B3LYP gives tetragonal AISe (using the r2SCAN-rVV10 relaxed structure) a computed energy gap of 1.14 eV. Measurements on it find a band gap of 1.23 eV (chalcopyrite, 200 K, optical absorption).

hybrid DFT (HSE06) predicts that Na2CdTeS (space group P3m1, #156) has a computed energy gap of 2.27 eV.

hybrid DFT (HSE06) predicts that PuBr5Cl (space group Cm) has a computed energy gap of 0.00 eV.

MGGAC predicts that MgHgSn2As3P (space group P1, #1) has a computed energy gap of 1.13 eV.

DFT (r2SCAN) predicts that LaNiAs (space group P-6m2, #187) has a computed energy gap of 0.00 eV.

r2SCAN+rVV10 gives C16H14Cu2I2N4S2 (space group P21/c) a computed energy gap of 1.50 eV.

hybrid DFT (HSE06) predicts that sodium cyanide (space group Pnma, #62) has a computed energy gap of 7.49 eV.

HSE06 with spin-orbit coupling predicts that CdI2-type palladium ditelluride (using the r2SCAN-rVV10 relaxed structure) has a computed energy gap of 0.00 eV. As measured, PdTe2 (P-3m1) has a band gap of 0 eV (a metal, no gap).

r2SCAN+rVV10 predicts that CsCe(BO3)(CO3) (space group Cc, #9) has a computed energy gap of 1.83 eV.

B1WC predicts that NbVO5 (space group P4/nmm) has a computed energy gap of 3.07 eV.

PBEsol+DMFT gives HfFe5 (space group F-43m, #216) (uniaxial strain ε = +2.4% along [110]) a computed energy gap of 0.00 eV.

hybrid DFT (HSE06) predicts that C8H8Cl4N4Pt (space group Cmce, #64) has a computed energy gap of 3.49 eV.

r2SCAN+D3(BJ) gives Sc5Nb2O12 (space group C2/m, #12) (biaxially strained by -1.5% in the (100) plane) a computed energy gap of 0.00 eV.

hybrid DFT (HSE06) gives NaInSn2Sb4 (space group I-4) a computed energy gap of 0.33 eV.

DFT (r2SCAN) gives LaCoGa3 (space group I4mm) a computed energy gap of 0.00 eV.

hybrid DFT (HSE06) gives (NH4)2S (space group Fm-3m, #225) a computed energy gap of 4.53 eV.

hybrid DFT (HSE06) gives CsDy2Cl7 (space group Pnma, #62) (remark: 4f levels left out) a computed energy gap of 5.85 eV.

HISS+SOC predicts that Bi2Ga2AlSb5 (space group R3m, #160) has a computed energy gap of 0.00 eV.

HISS+SOC gives Cd4HgS3Te2 (space group R3m) a computed energy gap of 0.32 eV.

hybrid DFT (HSE06) gives Rb2AcReN4 (space group Pmn21, #31) a computed energy gap of 3.01 eV.

hybrid DFT (HSE06) predicts that C13H8Br2ClN3O2 (space group P-1, #2) has a computed energy gap of 2.93 eV.

r2SCAN+rVV10 predicts that Rb2PbCeSe4 (space group P2/m, #10) has a computed energy gap of 0.56 eV.

r2SCAN+rVV10 predicts that Hf2AlN MAX phase (space group P63/mmc, #194) has a computed energy gap of 0.00 eV.

r2SCAN+rVV10 gives carbon bisulfide (space group P42/mnm, #136) a computed energy gap of 3.11 eV.

DFT (r2SCAN) gives Ca2Au4GaGe3 (space group P-4m2, #115) (at 4 GPa) a computed energy gap of 0.00 eV.

DFT (PBEsol) gives HgSc2Se2Te2 (space group C2, #5) (biaxially strained by +1.5% in the (001) plane) a computed energy gap of 1.08 eV.

hybrid DFT (HSE06) gives CdNiIO6 (space group P-31c) a computed energy gap of 2.34 eV.

N12 predicts that SrRuTeO6 (space group P-31m) has a computed energy gap of 0.00 eV.

hybrid DFT (HSE06) gives CdIn4P4Se (space group R3m, #160) a computed energy gap of 1.25 eV.

hybrid DFT (HSE06) predicts that Cr3AlN2 (space group P63/mmc, #194) (constrained to the Ti3AlN2 lattice) has a computed energy gap of 0.00 eV.

DFT (r2SCAN) predicts that Mg3AgAu12 (space group P4/mmm, #123) has a computed energy gap of 0.00 eV.

HISS predicts that Au3Pd (space group Fmmm, #69) has a computed energy gap of 0.00 eV.